Calculated properties

Formula & Symmetry & System & Method & Result & experimental value \\
\hline
LiLuO2 & I41/amd & element: Li & r²SCAN, harmonic & r2SCAN first phonon gap ω_top/ω_bottom (no gap = 1) 1; vibrational zero-point energy at the r²SCAN level 55.6 meV per atom; r2SCAN vibrational entropy at 298 K 91.6 J/(mol K); r2SCAN harmonic phonon heat capacity at 298 K 82.0 J/(mol K); average vibrational frequency of Li (r2SCAN) 279 cm⁻¹; one-dimensional root-mean-square displacement of lithium at 298 K from r2SCAN 0.167 Å & - \\
ZrSc2B6 & R-3m & - & GGA-PBEsol & mean linear expansion coefficient α at 300 K 5.239 10⁻⁶/K; heat-capacity-weighted average of the mode Grüneisen parameters at 300 K 1.261; isobaric heat capacity C_p at T = 300 K 146.07 J/(mol K); third-law entropy at 298.15 K 101.16 J/(mol K) & - \\
silver subfluoride (Ag2F) & P-3m1 & - & PBEsol with the coupling to phonons & Sommerfeld constant γ 1.08 mJ/(mol K²) & Sommerfeld coefficient = 0.621 mJ/(mol K²) \\
Li3HgTl2 & P-3m1 & - & a learned potential, quasi-harmonic to first order, at constant pressure, on a structure that the potential relaxed and DFT didn't & C_p at 300 K (MLIP) 145.8 J/(mol K) & - \\
ZrSiS & P4/nmm & - & PET-OMAD-S (machine-learned potential) & minimum optical phonon frequency ω_min at the Γ point (imaginary modes negative) 129.7 cm⁻¹; mean linear expansion coefficient α at 300 K 7.582 10⁻⁶/K; linear thermal expansion coefficient perpendicular to the c axis at 300 K 9.088 10⁻⁶/K; α_c at 300 K 4.571 10⁻⁶/K; heat-capacity-weighted average of the mode Grüneisen parameters at 300 K 1.331; isobaric heat capacity C_p at T = 300 K 66.51 J/(mol K) & - \\
Rh3Zn5 & Pnma & - & PET-MAD, harmonic, on a structure that the potential relaxed and DFT didn't & upper-to-lower edge frequency ratio of the lowest phonon band gap (machine-learning potential, 1 if no gap) 1; zero-point energy from a machine-learned potential 29.6 meV per atom; harmonic lattice entropy at 298 K from ML force field phonons 272.0 J/(mol K) & - \\
half-Heusler LiMgSb & F-43m & - & PBEsol, harmonic & top-to-bottom frequency ratio of the lowest-lying gap in the PBEsol phonon spectrum (1 when there is no gap) 1.54; PBEsol zero-point energy 35.9 meV per atom; vibrational entropy at 298 K (PBEsol) 93.9 J/(mol K) & - \\
K6HgSe4 & P63mc & - & r²SCAN+rVV10, harmonic & r2SCAN vibrational entropy at 298 K 494 J/(mol K); lowest r2SCAN phonon frequency at zone-boundary points q = G/2 (negative if imaginary) 24 cm⁻¹; r2SCAN maximum zone-center phonon frequency without the nonanalytic correction 169 cm⁻¹; ⟨ω_ph⟩ (r2SCAN) 104 cm⁻¹; vibrational zero-point energy at the r²SCAN level 19.4 meV per atom; r2SCAN first phonon gap ω_top/ω_bottom (no gap = 1) 1 & - \\
Y2Ge2O7 & P41212 & - & a learned potential, harmonic, at constant volume, on a structure that the potential relaxed and DFT didn't & harmonic phonon heat capacity at 298 K calculated with a machine-learned potential 201 J/(mol K) & - \\
Ag4BaTeSe2 & P4/mmm & element: Ba & PET-MAD, harmonic (on a structure that the potential relaxed and DFT didn't) & upper-to-lower edge frequency ratio of the lowest phonon band gap (machine-learning potential, 1 if no gap) 1; zero-point energy from a machine-learned potential 15.8 meV per atom; harmonic lattice entropy at 298 K from ML force field phonons 400.0 J/(mol K); harmonic phonon heat capacity at 298 K calculated with a machine-learned potential 196.0 J/(mol K); MLIP-predicted mean barium phonon frequency 68 cm⁻¹; MLIP-predicted per-axis RMS thermal displacement of Ba atoms at 298 K 0.129 Å & - \\
KCrPO4 & Pmn21 & - & a learned potential, harmonic, at constant volume, on a structure that the potential relaxed and DFT didn't & harmonic phonon heat capacity at 298 K calculated with a machine-learned potential 121.8 J/(mol K) & - \\
Dy2MgSi2 & P4/mbm & - & PBEsol, quasi-harmonic to first order, at constant pressure, with the electrons' part, if any & isobaric heat capacity C_p at 300 K (PBEsol) 117.5 J/(mol K) & - \\
chalcopyrite LiInTe2 & I-42d & - & GGA-PBEsol & mean linear expansion coefficient α at 300 K 7.688 10⁻⁶/K; heat-capacity-weighted average of the mode Grüneisen parameters at 300 K 0.497; isobaric heat capacity C_p at T = 300 K 94.04 J/(mol K); third-law entropy at 298.15 K 165.64 J/(mol K) & - \\
rock-salt ScN & Fm-3m & - & PET-OMAD-S (machine-learned potential) & mean linear expansion coefficient α at 300 K 7.902 10⁻⁶/K; heat-capacity-weighted average of the mode Grüneisen parameters at 300 K 1.640; isobaric heat capacity C_p at T = 300 K 37.84 J/(mol K); third-law entropy at 298.15 K 29.62 J/(mol K) & linear thermal expansion coefficient = 8.1 10⁻⁶/K (Debye-Scherrer X-ray diffraction), heat capacity = 37 J/(mol K), standard entropy = 7.1 cal/(mol K) (298 K) \\
KAcPo2 & P-3m1 & element: K & r²SCAN+rVV10, harmonic & r2SCAN first phonon gap ω_top/ω_bottom (no gap = 1) 1; vibrational zero-point energy at the r²SCAN level 13.9 meV per atom; r2SCAN vibrational entropy at 298 K 210.4 J/(mol K); r2SCAN harmonic phonon heat capacity at 298 K 98.4 J/(mol K); average vibrational frequency of K (r2SCAN) 97 cm⁻¹; RMS displacement of K along one axis at 298 K (r2SCAN+rVV10) 0.164 Å & - \\
NaCl-type SrO & - & - & DFT-LDA & mean linear expansion coefficient α at 300 K 11.27 10⁻⁶/K; heat-capacity-weighted average of the mode Grüneisen parameters at 300 K 1.558; isobaric heat capacity C_p at T = 300 K 45.30 J/(mol K); third-law entropy at 298.15 K 53.22 J/(mol K) & linear thermal expansion coefficient = 13.95 10⁻⁶/K (cubic, 298 to 1473 K), Grüneisen parameter = 1.68 (rock-salt, thermodynamic, from thermal expansion, compressibility and specific heat), heat capacity = 45 J/(mol K) (298.15 K, evaluated compilation), standard entropy = 54.4 J/(mol K) (298 K) \\